DFT results

PBEsol+DMFT gives RuPd₃ in Pm3̄m, no. 221 a Sommerfeld coefficient of 20.796 mJ/(mol K²).
PBEsol+DMFT gives CoIn in Pm3̄m, no. 221 (at the lattice parameters of RhIn) a Sommerfeld coefficient of 12.474 mJ/(mol K²).
PBEsol+DMFT predicts that NbFe₂Pt in P4/mmm, no. 123 has a Sommerfeld coefficient of 29.704 mJ/(mol K²).
PBEsol+DMFT gives a nanosheet of nickel selenide (NiSe) in R3̄m, no. 166 (thickness of 2 layers) a Sommerfeld coefficient of 5.290 mJ/(mol K²).
PBEsol+DMFT gives CaLa2Cu2O6 in I4/mmm a Sommerfeld coefficient of 28.64 mJ/(mol K²).
PBEsol+DMFT predicts that diniobium nitride (Nb2N) in R3̄m, no. 166 has a Sommerfeld coefficient of 5.271 mJ/(mol K²).
PBEsol+DMFT gives Hf₄NbWN₆ in Amm2, no. 38 a Sommerfeld coefficient of 9.22 mJ/(mol K²).
PBEsol+DMFT gives NbAu in Cmme, no. 67 a Sommerfeld coefficient of 3.460 mJ/(mol K²).
PBEsol+DMFT gives V₄MoAl in P4/mmm, no. 123 a Sommerfeld coefficient of 12.048 mJ/(mol K²).
PBEsol+DMFT gives HfZrFe₇ in C2/m, no. 12 (2/2 superlattice) a Sommerfeld coefficient of 132.84 mJ/(mol K²).
PBEsol+DMFT gives Ni₈CuRhAl₁₀ in I4/mmm, no. 139 (+4.5% equibiaxial strain in (001)) a Sommerfeld coefficient of 21.62 mJ/(mol K²).
PBEsol+DMFT predicts that Rh₃Pt in I4/mmm, no. 139 has a Sommerfeld coefficient of 16.388 mJ/(mol K²).
PBEsol+DMFT predicts that Ru₄Rh₃Co in Pm, no. 6 has a Sommerfeld coefficient of 33.944 mJ/(mol K²).
PBEsol+DMFT predicts that RuPt6Ni in P4/mmm (on the lattice of RuIr6Ni) has a Sommerfeld coefficient of 38.528 mJ/(mol K²).
PBEsol+DMFT predicts that the (001) surface of TaV5W6 in Immm (13.0 Å film) has a Sommerfeld coefficient of 26.08 mJ/(mol K²).
In the lab, RuO2 (P42/mnm) shows a Sommerfeld coefficient of 5.13 mJ/(mol K²) (from 1.1 to 10 K, from the heat capacity, on a single crystal). PBEsol+DMFT predicts that rutile-type ruthenium dioxide (RuO2) (+1.5% axial strain in the [100] direction) has a Sommerfeld coefficient of 13.965 mJ/(mol K²).
PBEsol+DMFT gives Ru2Hf2C3 in C2/m (+2.25% uniaxial strain along [001]) a Sommerfeld coefficient of 10.017 mJ/(mol K²).
PBEsol+DMFT predicts that TaCrGaC in P3̄m1, no. 164 has a Sommerfeld coefficient of 8.096 mJ/(mol K²).
PBEsol+DMFT predicts that Pd₂Pt₃Ni₂ in I4mm, no. 107 has a Sommerfeld coefficient of 47.852 mJ/(mol K²).
PBEsol+DMFT predicts that HfTaNb in P3m1, no. 156 has a Sommerfeld coefficient of 9.921 mJ/(mol K²).
PBEsol+DMFT gives Zr₂FeIr₂CoAl₂ in P4̄m2, no. 115 (+1% axial strain in the [001] direction) a Sommerfeld coefficient of 20.312 mJ/(mol K²).
PBEsol+DMFT gives A15 Mo3Sn in Pm-3n a Sommerfeld coefficient of 6.380 mJ/(mol K²).
PBEsol+DMFT predicts that Co₇Fe in Imm2, no. 44 has a Sommerfeld coefficient of 99.12 mJ/(mol K²).
PBEsol+DMFT predicts that Ti2RhPt in P4/mmm has a Sommerfeld coefficient of 14.068 mJ/(mol K²).
PBEsol+DMFT predicts that Ni₁₂AlP₃ in P4/mmm, no. 123 has a Sommerfeld coefficient of 26.30 mJ/(mol K²).
PBEsol+DMFT gives Ru2SiGe3 in P3m1 (on the lattice of Sn2SiGe3) (remark: doubtful: a control may not isolate what it is meant to, or may not be quite as described) a Sommerfeld coefficient of 8.574 mJ/(mol K²).
PBEsol+DMFT predicts that the (110) surface of Hf3Fe2In in P4/mmm (12.9 Å film) has a Sommerfeld coefficient of 11.136 mJ/(mol K²).
PBEsol+DMFT predicts that CoNi₂Al in P4/mmm, no. 123 (at the lattice parameters of CoNi₂Ga) has a Sommerfeld coefficient of 32.912 mJ/(mol K²).
PBEsol+DMFT gives L12 PtNi₃ in Pm3̄m, no. 221 (-1.5% axial strain in the [110] direction) a Sommerfeld coefficient of 37.464 mJ/(mol K²).
PBEsol+DMFT gives Ta₈VCr₃Fe₄ in P4/mmm, no. 123 a Sommerfeld coefficient of 53.02 mJ/(mol K²).
PBEsol+DMFT predicts that the (1 1 0) surface of orthorhombic barium vanadium sulfide (BaVS3) (slab thickness = 23.0 Å) has a Sommerfeld coefficient of 26.735 mJ/(mol K²).
PBEsol+DMFT gives Co₂NiAl in Fm3̄m, no. 225 (-0.8% axial strain in the [111] direction) a Sommerfeld coefficient of 50.80 mJ/(mol K²).